Calculated properties

tetragonal ordered YSb0.2As0.8 in #87; r²SCAN+rVV10; B0 79 GPa
monoclinic Pd3Ca2O8 in #12; HSE06 hybrid DFT; calculated direct gap Eg^dir 2.97 eV; calculated Eg^SOC 2.82 eV
wolframite NbInO4; r2SCAN meta-GGA; lattice parameter along the a axis 4.862 angstrom; unit-cell parameter b 5.804 angstrom; unit cell dimension c 5.158 angstrom; density ρ 6.201 g cm⁻³; ⟨dNN⟩ 1.956 angstrom; lattice angle β of the conventional cell 91.03 ° [lab value: a = 4.836, b = 5.771, c = 5.144 Å (powder X-ray diffraction, on the paper's own axes)]
orthorhombic Rh3Nb13 in #38; r2SCAN meta-GGA; nearest-neighbour bond length d(Nb–Rh) 2.69 angstrom; distance between nearest niobium atoms 2.77 angstrom
LaSF in P4/nmm, (111) surface, ending in La over S; r2SCAN meta-GGA; directionally averaged tensile surface stress 0.9 N/m
Y3BiO3 in C2/m, interstitial H, in the growth that favours it most; r²SCAN with HSE06 band edges (remark: further charges may be stable); defect formation energy E^f for a mid-gap Fermi level -0.26 eV
SrCa4S5 in C2/m; HSE06 hybrid DFT; calculated direct gap Eg^dir 3.97 eV; calculated Eg^SOC 3.38 eV
tetragonal Al2Cu2PdIrTi2 in #115; r2SCAN meta-GGA; R at λ = 450 nm 40 %; R at λ = 550 nm 49 %; R at λ = 633 nm 55 %; R at λ = 650 nm 56 %
AgBiCu15Ga8Al7Te32 in P-4; HSEsol; volume 27 A^3/atom
orthorhombic Al3In2As3Sb2 in #44; SevenNet-0 (machine-learned potential); B0 50 GPa
orthorhombic MnCr2Mo3B4 in #38, (011) slab, outermost layer Cr, subsurface B and, on the other side, outermost layer B, subsurface Mn; r2SCAN meta-GGA; mean surface excess energy per unit area 2.93 J/m^2; tensile surface stress averaged over both faces and all in-plane directions 3.1 N/m
FePt6In in P4/mmm; r2SCAN meta-GGA; average QTAIM charge of Fe 1.08 e; average QTAIM charge of Pt -0.37 e; average QTAIM charge of In 1.12 e
monoclinic ZrO2 in #14, calcium-on-zirconium substitution adjacent to a gallium-on-zirconium substitution; PBE0 (remark: the host may rearrange around Ca_Zr–Ga_Zr(0); the host may rearrange around Ca_Zr(0); a level of Ca_Zr–Ga_Zr may be missing); binding energy for (Ca_{Zr}–Ga_{Zr}) (q = 0) formed from Ca_{Zr} (q = 0) + Ga_{Zr} (q = 0) (positive = bound) 1.05 eV
monoclinic SrSi7N10 in #7; r2SCAN meta-GGA (remark: signs depend on the cell's orientation); electrooptic constant r62 -0.29 pm/V; electrooptic constant r53 -0.20 pm/V; electrooptic constant r51 0.10 pm/V; electrooptic constant r42 0.03 pm/V
LaY3O6 in Ia-3, electrons; r²SCAN + spin-orbit coupling; maximum power factor divided by relaxation time at 300 K 6.5 ×10¹⁰ W/(m K² s); maximum power factor divided by relaxation time at 600 K 15 ×10¹⁰ W/(m K² s); maximum power factor divided by relaxation time at 900 K 20 ×10¹⁰ W/(m K² s)
monoclinic AuAg3Sr2 in #8; r2SCAN meta-GGA; R at λ = 450 nm 62 %; R at λ = 550 nm 63 %; R at λ = 633 nm 59 %; R at λ = 650 nm 58 %
Nb4AlC3 (0001) grown on δ-NbN (100); r²SCAN+rVV10; separation work 3.03 J/m^2; shortest nearest-neighbor distance across the interface 2.16 angstrom; Φ(Nb4AlC3) − Φ(NbN) 1.36 eV
monoclinic Ni2MgO4 in #8; r²SCAN+U; bulk-to-shear modulus ratio 2.67; longitudinal elastic wave velocity (vl) 7.36 km/s; transverse speed of sound 3.68 km/s; mean sound velocity vm 4.13 km/s; θD 573 K; κL,min 1.8 W m⁻¹ K⁻¹
hexagonal ZrHf3Mg3 in #176, neutral hafnium interstitial, supercell of 28 atoms; r2SCAN meta-GGA; greatest distance moved by any host atom 2.776 angstrom
CuZn2ScO4 in P-3m1; r2SCAN meta-GGA; modulus of rigidity (G) 46 GPa; elastic modulus (E) 124 GPa
RaPuO4(OH)·H2O in P-1; r2SCAN meta-GGA; E_hull 2 meV/atom; atomisation energy per atom 4.66 eV/atom; density ρ 6.35 g cm⁻³; formation enthalpy with spin-orbit coupling -2.090 eV/atom
Bi2O3 in P-3m1; r2SCAN meta-GGA; nearest-neighbour bond length d(Bi–O) 2.29 angstrom
monoclinic Sb2Se3 in #14, (11-2) slab, outermost layer Se, subsurface Se (out of SbSe), half a plane of Se, Sb (out of SbSe) and Sb; r²SCAN+rVV10; surface energy 0.3 J/m^2
orthorhombic ordered Ga0.5Al0.5N in #26, nitrogen interstitial, defect formation energy minimized over growth conditions; r²SCAN with HSE06 band edges (remark: further charges may be stable); defect formation energy E^f for a mid-gap Fermi level 5.72 eV